First-principles data

crystal, space group, case, theory, remark, result, experimental value
trigonal Pd2HfP2, P-3m1, -, PBEsol+DMFT, -, electronic specific-heat coefficient γ 7.580 mJ/(mol K²), -
amorphous La61Al39 oxynitride with 49% N, -, -, r²SCAN+rVV10, a learned potential made the glass, S_vib(300 K) 2.66 k_B per atom; zero point energy E_ZP 64.2 meV per atom, -
BiNiO3, R3c, +1% uniaxial strain along [0001], PBEsol+DMFT, -, electronic specific-heat coefficient γ 11.360 mJ/(mol K²), -
rhombohedral OsTh2I2, R-3m, -, r²SCAN+rVV10, -, energy above the hull (EAH) 0.0 meV per atom; cohesion energy 5.86 eV per atom; density of states at the Fermi level 0.22 per eV per atom; γ_bare 2.65 mJ/(mol K²); mass per unit volume 9.06 g/cm³; formation energy with SOC -0.994 eV per atom, -
trigonal ordered CoSe0.5S0.5, P-3m1, -, PBEsol+DMFT, -, electronic specific-heat coefficient γ 6.060 mJ/(mol K²), -
HfRh5P, P4/mmm, -, DFT (r2SCAN), -, energy above the hull (EAH) 13 meV per atom; cohesion energy 6.07 eV per atom; density of states at the Fermi level 0.52 per eV per atom; γ_bare 8.61 mJ/(mol K²); mass per unit volume 11.76 g/cm³; formation energy with SOC -0.792 eV per atom, -
cubic AlMgLaCa, F-43m, -, DFT (r2SCAN), -, energy above the hull (EAH) 45 meV per atom; cohesion energy 3.07 eV per atom; density of states at the Fermi level 0.41 per eV per atom; γ_bare 3.92 mJ/(mol K²); mass per unit volume 3.35 g/cm³, -
tenorite (CuO), -, -, "harmonic phonons (r²SCAN+U, with PBEsol+U's Born charges)", -, r2SCAN+U top-to-bottom frequency ratio of the first phonon gap (1 if gapless) 1; r2SCAN+U ZPE 62.7 meV per atom; r2SCAN+U vibrational entropy S_vib at 298 K 40.4 J/(mol K); harmonic lattice specific heat at T = 298 K at the r²SCAN+U level 39.0 J/(mol K), "standard entropy 43 J/(mol K) (tenorite, 298 K), heat capacity 42.3 J/(mol K) (298.15 K, evaluated compilation)"
triclinic NiPS4, P-1, -, r²SCAN+rVV10, -, heat capacity at 50 K and constant volume 37.2 J/(mol K); heat capacity at 100 K and constant volume 68.4 J/(mol K); heat capacity at 200 K and constant volume 108.0 J/(mol K); heat capacity at 298 K and constant volume 126.0 J/(mol K); heat capacity at 600 K and constant volume 142.8 J/(mol K); heat capacity at 1000 K and constant volume 147.0 J/(mol K), -
Mn3Pd2Au, P4/mmm, -, DFT (r2SCAN), -, energy above the hull (EAH) 22 meV per atom; cohesion energy 4.01 eV per atom; density of states at the Fermi level 0.24 per eV per atom; γ_bare 3.48 mJ/(mol K²); mass per unit volume 10.41 g/cm³; formation energy with SOC -0.461 eV per atom, -
CrSn, P213, on the lattice of CrGe, PBEsol+DMFT, -, electronic specific-heat coefficient γ 13.024 mJ/(mol K²), -
tetragonal RuNi2YB, P4/mmm, -, DFT (r2SCAN), -, energy above the hull (EAH) 28 meV per atom; cohesion energy 5.63 eV per atom; density of states at the Fermi level 0.16 per eV per atom; γ_bare 1.95 mJ/(mol K²); mass per unit volume 8.01 g/cm³, -
tetragonal InPd2Pu2, P4/mbm, -, DFT (r2SCAN), -, heat capacity at 50 K and constant volume 77.0 J/(mol K); heat capacity at 100 K and constant volume 109.0 J/(mol K); heat capacity at 200 K and constant volume 120.5 J/(mol K); heat capacity at 298 K and constant volume 122.5 J/(mol K); heat capacity at 600 K and constant volume 124.0 J/(mol K); heat capacity at 1000 K and constant volume 124.5 J/(mol K), -
tetragonal ordered InSb0.5P0.5, I-42d, -, "r²SCAN, quasi-harmonic to first order, at constant pressure, with the electrons' part, if any", -, heat capacity at constant pressure at 300 K (r2SCAN) 47.0 J/(mol K), -
RuNi4, R-3m, -, PBEsol+DMFT, -, electronic specific-heat coefficient γ 45.555 mJ/(mol K²), -
trigonal Nb3Se4S2, P3m1, -, r²SCAN+rVV10, -, energy above the hull (EAH) 26 meV per atom; cohesion energy 5.20 eV per atom; density of states at the Fermi level 0.37 per eV per atom; γ_bare 7.83 mJ/(mol K²); mass per unit volume 5.48 g/cm³, -
BaZnGa2Ge, Imm2, -, DFT (r2SCAN), -, energy above the hull (EAH) 21 meV per atom; cohesion energy 3.07 eV per atom; density of states at the Fermi level 0.20 per eV per atom; γ_bare 2.35 mJ/(mol K²); mass per unit volume 6.25 g/cm³, -
tetragonal Ni2LaP2, I4/mmm, ε_biax = -1% in the (001) plane, PBEsol+DMFT, -, electronic specific-heat coefficient γ 6.950 mJ/(mol K²), "Ni2LaP2 (I4/mmm): Sommerfeld coefficient 7.4 mJ/(mol K²) (at low temperatures, from the heat capacity, on a polycrystal)"
cubic Cu3Ni4LuO12, Im-3, -, PBEsol+DMFT, -, electronic specific-heat coefficient γ 45.00 mJ/(mol K²), -
tetragonal NiSrSi3, I4mm, -, "r²SCAN, harmonic", -, "lattice vibrational entropy (r2SCAN, T = 298 K) 133.0 J/(mol K); highest optical phonon frequency at the Gamma point calculated with r2SCAN without LO/TO splitting 352 cm-1; largest imaginary phonon frequency (r2SCAN, given as negative, 0 if none) 0 cm-1; lowest Γ-point optical phonon frequency (r2SCAN, negative if imaginary) 149 cm-1; r²SCAN mean phonon frequency 220 cm-1; r2SCAN-calculated energy of zero-point motion 40.9 meV per atom", -
rhombohedral TiZnH6, R-3m, -, PBEsol+DMFT, -, electronic specific-heat coefficient γ 7.016 mJ/(mol K²), -
orthorhombic Zr4HfSc, Immm, -, DFT (r2SCAN), -, energy above the hull (EAH) 0.0 meV per atom; cohesion energy 5.56 eV per atom; density of states at the Fermi level 0.50 per eV per atom; γ_bare 7.02 mJ/(mol K²); mass per unit volume 7.17 g/cm³; formation energy with SOC -0.036 eV per atom, -
tetragonal RhW5, P4/mmm, -, PBEsol+DMFT, -, electronic specific-heat coefficient γ 18.480 mJ/(mol K²), -
RbTe2O6, C2/m, -, "r²SCAN, harmonic, at constant volume", -, "constant-volume heat capacity at 298 K (r2SCAN, harmonic approximation) 174.6 J/(mol K)", -